DFT results

We ran PBEsol on TaWNb₂ [Fm3̄m] and found that its bulk modulus is 221 GPa.

We ran PET-OMAD-S (machine-learned potential) on BaSr₃F₈ [Pm3̄m] and found that its bulk modulus is 67 GPa.

We ran PET-OMAD-S (machine-learned potential) on Cd₃STe₂ [I4̄m2] and found that its bulk modulus is 45 GPa.

When face-centered cubic gold (under 1.5 GPa pressure) is calculated with PET-OMAD-S (machine-learned potential), the bulk modulus is 168 GPa. As measured, Au (fcc, Fm-3m) at ambient pressure has a bulk modulus of 167 GPa (commercial purity).

We ran r2SCAN+rVV10 on Na₂BaCdP₂ [Pmc2₁] and found that its bulk modulus is 39 GPa.

When TiCuAl [Cmcm] is calculated with r²SCAN, the bulk modulus is 134 GPa.

We ran r²SCAN on rhombohedral molybdenum diboride and found that its bulk modulus is 312 GPa. In the lab, it shows a bulk modulus of 314 GPa (powder, synchrotron XRD in diamond anvil cell to 24.1 GPa).

We ran RPBE on hexagonal lanthanum chloride [P6₃/m] and found that its bulk modulus is 29 GPa. Experiment gives it a bulk modulus of 30.1 GPa.

When CoAgAl₃ [P3m1] is calculated with PBEsol, the bulk modulus is 125 GPa.

When NaTaP₂ [R3̄m] is calculated with SevenNet-l3i5 (machine-learned potential), the bulk modulus is 69 GPa.

When KLuF4 [Cmcm] is calculated with r²SCAN, the bulk modulus is 38 GPa.

When cubic tetranickel nitride is calculated with PBE, the bulk modulus is 205 GPa.

When HfTaCN [P4/mmm] is calculated with PBEsol, the bulk modulus is 315 GPa.

We ran r²SCAN on WMoC [I4̄m2] and found that its bulk modulus is 314 GPa.

When IrCuAu₂Be₂ [P4/mmm] is calculated with r²SCAN, the bulk modulus is 175 GPa.

When Cs2Hg3S4 [C2/c] (no spin) is calculated with r2SCAN+rVV10, the bulk modulus is 17 GPa.

We ran PBEsol on rock salt calcium sulfide [Fm3̄m] and found that its bulk modulus is 62 GPa. In experiments on CaS (Fm-3m), the bulk modulus is 56.7 GPa (298 K, isothermal).

We ran SevenNet-0 (machine-learned potential) on NaLiTa₂O₆ [R3] and found that its bulk modulus is 70 GPa.

When TiNb2 [P-3m1] (on the lattice of TiW2) is calculated with MACE-MPA-0 (machine-learned potential), the bulk modulus is 249 GPa.

When C15 LaNi₂ is calculated with PBEsol, the bulk modulus is 117 GPa.

We ran r²SCAN on GdB₂C [I4₁/amd] and found that its bulk modulus is 155 GPa.

We ran r²SCAN on Ni₂Pt₃O₈ [R3̄m] and found that its bulk modulus is 104 GPa.

When MoSiC2 [P-4m2] is calculated with PBEsol, the bulk modulus is 216 GPa.

When TiTaB₂ [P4/mmm] (lattice fixed to that of TiTaC₂) is calculated with PBEsol, the bulk modulus is 331 GPa.

When HfZr₃Al₂C₂ [P3m1] is calculated with PBEsol, the bulk modulus is 135 GPa.

We ran PBE on Li₅Mg₃ [Cmmm] and found that its bulk modulus is 22 GPa.

When Mo₃ZnGa₂B₃ [Cmcm] is calculated with r²SCAN, the bulk modulus is 220 GPa.

When Ca₄Se₃S [Pm3̄m] is calculated with PBEsol, the bulk modulus is 54 GPa.

When Ge₃Si₅ [P4̄m2] is calculated with PBEsol, the bulk modulus is 84 GPa.

When SnSiO₄ [I4₁/a] is calculated with PET-OMAD-S (machine-learned potential), the bulk modulus is 199 GPa.

We ran PBEsol on W3Nb2 [I4/mmm] and found that its bulk modulus is 261 GPa.

When AlTiC2 [R-3m] is calculated with PET-OMat-S (machine-learned potential), the bulk modulus is 209 GPa.